Simulation summary

Crystal  Space group  Case  Functional  Remark  Result  lab value
TiLa2P2N6  R-3m  -  DFT (r2SCAN)  -  calculated E_g 1.15 eV  -
ZnNd2BaS5  I4/mcm  -  r2SCAN shifted to the HSE06 gap  -  RI at 589 nm (polarization ⊥ c) 2.66; refractive index for 589 nm light polarised parallel to the c-axis 2.62  -
ZnAu4PdMg2  P4/mmm  -  DFT (r2SCAN)  -  intraband plasma frequency 7.40 eV; RMS Fermi velocity 10.6 ×10⁵ m/s; ρ_0 × λ 9.91 ×10⁻¹⁶ Ω m²; smallest intraband plasma frequency 6.84 eV; largest principal plasma frequency 7.66 eV; ρλ product along the best axis 9.41 ×10⁻¹⁶ Ω m²  -
TaN3H9F5  P2_1/c  -  hybrid DFT (HSE06)  -  calculated minimum direct band gap 6.77 eV; calculated energy gap including spin-orbit interaction 6.70 eV; calculated min. direct gap (incl. SOC) 6.74 eV  -
MnAl3  I4/mmm  -  DFT (r2SCAN)  -  enthalpy of formation -0.22 eV/atom  MnAl3 (phase not stated): formation enthalpy -15.3 kcal/mol (298 K)
C7H8N4S  P2_1  -  r2SCAN+D3(BJ)  doubtful: the cell isn't fully relaxed  volume 10.0 Å³ per atom  volume 10.49 Å³/atom (296 K, diffraction)
PtPd5Sc4  C2/m  -  DFT (r2SCAN)  -  unscreened Drude ħω_p 3.90 eV; lowest of the three principal unscreened plasma energies 3.36 eV; lowest plasmon energy 10.18 eV; plasmonic quality factor −ε_1/ε_2 at 633 nm 0.07; solar absorptance at zero transmittance 43 %; luminous transmittance of a 10 nm thick film 33 %  -
Al3FeRu4  P4/mmm  -0.75% uniaxial strain parallel to [001]  DFT-PBEsol  -  ⟨ε_⊥⟩ 0.243 %  -